Measured properties

[measured] ScCuO2 (R-3m, hexagonal axes, Z = 3, diffraction): conventional cell volume = 153 Å³